Q: What does AM05 give for Hf2W3Mn [R-3m] (remark: without LO-TO splitting)?
A: The highest Γ-point phonon frequency is 311 cm^-1.

Task: estimate the LC-ωPBE result for antifluorite K2Se (based on the r²SCAN-rVV10 crystal structure).
Answer: theoretical electronic band gap 7.73 eV

Task: estimate the r²SCAN result for MoFeP [P4/nmm].
Answer: volume per atom 12.2 A^3/atom

Q: What does r²SCAN give for a neutral Cu vacancy in Cu6InO8 [Fm-3m] (Cu-rich)?
A: The unrelaxed defect formation energy is 3.46 eV and the change in total magnetization is -2.8 Bohr magnetons.

Task: estimate the r2SCAN+rVV10 result for Sr2ZnAs2 [Cmc21].
Answer: vib. free energy (50 K) 23 meV/atom, vib. free energy (100 K) 18 meV/atom, vib. free energy (200 K) -6 meV/atom, vib. free energy (298 K) -41 meV/atom, vib. free energy (600 K) -193 meV/atom and vib. free energy (1000 K) -454 meV/atom

Q: What does r²SCAN give for Ba4AgN [P21/c]?
A: The number of interstitial electrons per formula unit is 0.11.

Task: estimate the r2SCAN+U result for PtCrSbO6 [P42nm].
Answer: ΔE_hull 0.0 meV/atom, mass density 7.91 g/cm^3 and ΔHf (incl. SOC) -1.580 eV per atom

Q: What does r²SCAN give for SrGa2P2 [R-3m]?
A: The hydrostatic pressure coefficient of the energy gap is -53.0 meV/GPa, the theoretical bandgap volume deformation potential αV is 3.53 eV, the theoretical volume deformation potential of the minimum direct band gap is -4.95 eV and the bulk modulus (K) is 66.7 GPa.

Task: estimate the r²SCAN result for Y2Zr8O19 [P-4m2].
Answer: Kurtz–Perry effective second-harmonic generation coefficient dKP 0.92 pm/V, largest nonlinear optical coefficient d with fundamental and second harmonic polarised in the same direction 1.26 pm/V and Miller's delta 0.015 pm/V

Q: What does r²SCAN give for the (10-10) surface plane of IrCo5 [P-62m] (film thickness 7.5 Å)?
A: The surface energy is 2.30 J m-2.

Q: What does r2SCAN+rVV10 give for the (110) surface plane of C12H8MnN4S2 [C2/c] (top layer 2 H (out of C3H2NS), then 2 C, C2H2, CNS, H, H, CH, C3NS (out of C3H2NS) and C)?
A: The surface relaxation Δz of the outer H atoms (relative to the slab center, outward positive) is -0.42 Å.

Q: What does r²SCAN give for the (221) surface plane of Ni5Al3 [Cmmm] (top layer NiAl, then Ni3Al)?
A: The surface relaxation Δz of the outer Ni atoms (relative to the slab center, outward positive) is -0.13 Å and the surface relaxation Δz of the outer Al atoms (relative to the slab center, outward positive) is 0.03 Å.

Task: estimate the r²SCAN result for Ti2Nb2Ni2C [I-4m2].
Answer: magnetization M 0.00 μB per atom

Q: What does r2SCAN+U give for Sr4Mn3Ge3O15 [P63/m]?
A: The volume-normalized absorption cross section of a small nanosphere in water (400–700 nm) is 2.9 μm²/μm³ and the volume-normalized absorption cross section of a small nanosphere in water (700–1350 nm) is 1.1 μm²/μm³.

Q: What does r2SCAN+rVV10 give for Bi2Cu2InO4Se2 [I4/mmm]?
A: The indium 5s occupation number per atom is 0.6, the occupied In 5s band centre relative to EF is -6.35 eV, the indium 5p occupation number per atom is 0.7, the occupied In 5p band centre relative to EF is -4.79 eV, the oxygen 2p occupation number per atom is 4.9 and the occupied O 2p band centre relative to EF is -3.90 eV.

Q: What does r²SCAN give for MgPdP [P-62m]?
A: The palladium 4d density of states at the Fermi energy per eV per palladium atom is 0.64 and the phosphorus 3p density of states at the Fermi energy per eV per phosphorus atom is 0.71.

Q: What does r2SCAN+rVV10 give for trigonal magnesium bromide (0001)/trigonal selenium(10-10)?
A: The W_sep is 0.197 J m-2, the shortest interfacial contact distance is 3.56 Å and the interfacial dipole shift is -0.0730 eV.

Q: What does r2SCAN+U give for MgNi2O4 [I41/a] (at 600 K)?
A: The κL along a is 9.6 W m⁻¹ K⁻¹, the LTC along the b-axis is 9.6 W m⁻¹ K⁻¹ and the κL along c is 11 W m⁻¹ K⁻¹.

Task: estimate the r²SCAN result for Li2Mn3Ga2Te8 [P-4].
Answer: volume per atom 31.0 A^3/atom

Task: estimate the r2SCAN+rVV10 result for AsP [R-3m].
Answer: average QTAIM charge of As 0.13 e and average QTAIM charge of P -0.13 e

Task: estimate the r²SCAN result for Sc3MgO [Cm].
Answer: magnetization M 0.15 μB per atom

Q: What does r²SCAN give for the (0001) surface plane of V2IrC [P63/mmc]?
A: The surface energy is 2.69 J m-2.

Q: What does r2SCAN+U give for CaThV2O8 [C2/c]?
A: The mass density is 4.88 g/cm^3 and the formation energy ΔEcp relative to the most competing phases is 8 meV/atom.

Task: estimate the r²SCAN result for neutral H in an interstitial position in tetragonal SrTiO3 (periodic cell with 40 atoms) (remark: doubtful).
Answer: net magnetic moment of the simulation cell (spin only) 0.487 Bohr magnetons and maximum site-projected spin moment 0.067 Bohr magnetons

Q: What does mTASK give for CaFeSi2 [Cmcm] (at 7.5 GPa)?
A: The magnetization M is 0.00 μB per atom.

Experiment gives LaPd3 (Pm-3m) a volume of 18.89 Å³/atom (diffraction).
Task: estimate the B3LYP result for L12 LaPd3 [Pm-3m].
Answer: volume per atom 19.8 A^3/atom

Q: What does LDA give for AgCl3 [R-3m] (remark: doubtful: it relaxed to a cell whose proportions differ from the given one's by over 8%)?
A: The lowest q = 0 optical phonon frequency ν_opt (minus sign if imaginary) is 80.98 cm^-1.

Q: What does r²SCAN give for BaIrGa4 [Pmma]?
A: The free-carrier plasma energy without interband screening is 3.71 eV, the lowest principal unscreened plasma frequency is 2.96 eV, the lowest-energy plasmon is 12.87 eV, the solar absorptance of an opaque sample is 47 %, the visible light transmittance of a 10 nm film is 24 % and the spectral extent of optical hyperbolicity is 0.00 eV.

Q: What does HSE06 give for Zr at the Hf position neighboring In at the Hf position in baddeleyite-type HfO2 (remark: shallow levels aren't counted)?
A: The highest stable charge state q_max is 1 e and the lowest stable charge state is -1 e.

Task: estimate the HSE06 result for Li2PaNpN4 [I-4m2].
Answer: theoretical Eg^dir 2.13 eV

Task: estimate the r²SCAN result for half-Heusler MgPtSb.
Answer: superconducting Tc for a Coulomb pseudopotential of 0.10 0.51 K and superconducting Tc for a Coulomb pseudopotential of 0.16 0.00 K

Task: estimate the r²SCAN result for LiNi3Ge [Cmcm].
Answer: N(EF) 0.45 per eV per atom